Simulation summary

With MACE-MPA-0 (machine-learned potential), we obtain for TaNO in C2/m (+0.8% biaxial strain in the (100) plane) an atomic volume of 14 Å3/atom. When unstrained TaNO (C2/m) is measured, the volume is 13.51 Å³/atom (diffraction).

Calculations on TbCuGe in P63mc with r²SCAN yield a CIE L* of 78, a CIELAB a* (+ red, − green) of 4, a CIELAB yellow-blue coordinate b* of 16 and a CIELAB chroma C* of 17.

Calculations on CrTeI in Pmmn with r2SCAN+rVV10 yield a D$_{calc}$ of 5.64 g/cc, a decomposition energy ΔE$_{d}$ (compound minus competing phases) of 15 meV/atom, a cohesive energy (E$_{coh}$) of 3.10 eV/atom and a DOS(E$_{F}$) of 0.15 per eV per atom.

With B1WC, we obtain for CSe$_{2}$ (carbon diselenide) in P4$_{2}$/mnm (under 1 GPa) a computed direct band gap of 2.974 eV.

With HSE06, we obtain for CaBi$_{6}$O$_{4}$(AsO$_{4}$)$_{4}$ in P$\bar{1}$ a computed minimum direct band gap of 4.82 eV, a computed electronic band gap E$_{g}$ with SOC included of 4.23 eV and a computed smallest same-k valence-to-conduction gap with SOC of 4.32 eV.

Calculations on Ag$_{3}$NOF$_{10}$ in P1 with r2SCAN+rVV10 yield a D$_{calc}$ of 4.52 g/cc, a decomposition energy ΔE$_{d}$ (compound minus competing phases) of 21 meV/atom and a cohesive energy (E$_{coh}$) of 2.78 eV/atom.

Calculations on weberite-type Na$_{2}$MgCrF$_{7}$ with r2SCAN+U yield a b-axis hole mass m$_{h}$,b of 9.8 m_e, a hole effective mass along [001] of 17 m_e and a hole effective mass along the a axis of 18 m_e.

Calculations on the (010) surface of BaMg$_{2}$S$_{3}$ in Immm (5.2 Å thin film) with WC (remark: doubtful: it includes the strain energy of another functional's geometry) yield a γ$_{surf}$ of 0.5 J/m^2.

With r2SCAN+rVV10 shifted to the HSE06 gap, we obtain for Ba$_{2}$InSbTe$_{5}$ in Cmc2$_{1}$ a refractive index extrapolated to infinite wavelength of 3.17, an electronic dielectric constant of 10.1, an index of refraction at 589 nm of 4.16, a birefringence Δn at long wavelengths of 0.351, a birefringence value (Δn) at λ = 589 nm of 1.373 and a direct absorption edge (α = 1 μm⁻¹) of 1.65 eV.

With r²SCAN, we obtain for CuSbTeO6 in P-31c a net spin moment with SOC of 0.09 μB per formula unit.

Calculations on Ca$_{2}$LaAl$_{6}$ in P6/mmm with r²SCAN yield a DOS at E$_{F}$ of 0.46 per eV per atom.

Calculations on Be2SnSiP4 in I-4 with r²SCAN yield a valence-band separation E$_{v1}$ − E$_{v2}$ of 0.00 eV.